First-principles data

According to DFT (r2SCAN), Mg6MnGa2 [Cm] has a formation energy of -0.04 eV atom⁻¹.
According to DFT (r2SCAN), Al2 La1 Mg4 [P4_2/mnm] has a formation energy of -0.17 eV atom⁻¹.
According to HSE06+D3(BJ), Au1 P1 Se4 [P-1] has a formation energy of -0.02 eV atom⁻¹.
According to LAK, C1 Hf4 O2 Zr2 [C2/m] (remark: doubtful: it includes the strain energy of another functional's geometry) has a formation energy of -1.46 eV atom⁻¹.
According to hybrid DFT (HSE06), Ca2PdRh3Ge2P2 [C2] (remark: doubtful: it includes the strain energy of another functional's geometry) has a formation energy of -1.00 eV atom⁻¹.
At the PBEsol+D3(BJ) level, S2 Se2 Te3 Zn7 [R3m] (remark: doubtful: it includes the strain energy of another functional's geometry) shows a formation energy of -0.40 eV atom⁻¹.
According to DFT (r2SCAN), La4 S4 Se1 [C2/m] has a formation energy of -2.40 eV atom⁻¹.
According to DFT (LDA), Co5 Mo1 Ru1 Ta1 [P4/mmm] (remark: doubtful: it includes the strain energy of another functional's geometry) has a formation energy of -0.19 eV atom⁻¹.
According to DFT (LDA), NaHS [Pmc21] has a formation energy of -0.77 eV atom⁻¹. Experimentally, NaHS (R-3m) has a formation enthalpy of -237.23 kJ/mol (298 K).
At the DFT (PBEsol) level, As2 O8 Pb1 Sr2 [R-3m] shows a formation energy of -2.02 eV atom⁻¹.
At the r2SCAN+rVV10 level, Bi3 Te1 [P-3m1] shows a formation energy of -0.04 eV atom⁻¹.
At the DFT (PBEsol) level, Ag1 Ce1 O1 S1 [P4/nmm] shows a formation energy of -1.93 eV atom⁻¹.
At the hybrid DFT (HSE06) level, Cu1 Ru2 Ti6 Zn3 [Cmmm] shows a formation energy of -0.39 eV atom⁻¹.
At the optB86b-vdW level, As2 U1 [P4/nmm] shows a formation energy of -0.67 eV atom⁻¹. When it is measured, the formation enthalpy is -251 kJ/mol (298 K).
According to hybrid DFT (HSE06), Hf1 Nb1 S2 Te2 [P3m1] (remark: doubtful: it includes the strain energy of another functional's geometry) has a formation energy of -1.03 eV atom⁻¹.
At the TPSS level, Ba1 Sn1 [P4/mmm] (remark: doubtful: it includes the strain energy of another functional's geometry) shows a formation energy of -0.66 eV atom⁻¹.
According to BEEF-vdW, Cs1 P1 Zn1 [P-6m2] has a formation energy of -0.43 eV atom⁻¹.
At the r2SCAN+rVV10 level, Y6SbTe3S2 [C2/m] shows a formation energy of -1.78 eV atom⁻¹.
According to r2SCAN+U, Mg3 Ni3 O8 Pd1 [R-3m] has a formation energy of -1.85 eV atom⁻¹.
According to r2SCAN+D4, Cs2 F4 O1 S1 Te1 [Cm] (remark: doubtful: it includes the strain energy of another functional's geometry) has a formation energy of -2.06 eV atom⁻¹.
At the revTPSS level, Au1 O2 Rb1 [Cmcm] (remark: doubtful: it includes the strain energy of another functional's geometry) shows a formation energy of -0.75 eV atom⁻¹.
At the DFT (r2SCAN) level, B6 O12 S1 Zn4 [I-43m] shows a formation energy of -2.26 eV atom⁻¹.
According to DFT (r2SCAN), Ga3 Mn1 Ti6 [P2_1/m] has a formation energy of -0.36 eV atom⁻¹.
According to DFT (PBE), Ga2 Y1 [P6/mmm] has a formation energy of -0.67 eV atom⁻¹. When it is measured, the formation enthalpy is -204.3 kJ/mol (powder, high-temperature direct synthesis calorimetry).